Compound  Symmetry  Case  Functional  Remark  Enthalpy of formation [eV per atom]  expt.
trigonal La3Ni2P4Ru2  P-3m1  -  DFT-r2SCAN  -  -1.2  -
Pd0.367Zn0.633S  F-43m  randomly substituted solid solution  DFT-r2SCAN  The cell didn't keep the structure that is given, since its atoms lie 0.35 Å (rms) from their sites and it was strained by 6%, so its values are those of a distorted form  -0.6  -
monoclinic calcium dicarbide-II  -  -  DFT-r2SCAN  doubtful: it includes the strain energy of another functional's geometry  -0.2  CaC2 (α): formation enthalpy = -62.8 kJ/mol (298 K)
orthorhombic Al2CuMg  Cmcm  -  DFT-r2SCAN  -  -0.2  formation enthalpy = -63.22 kJ/mol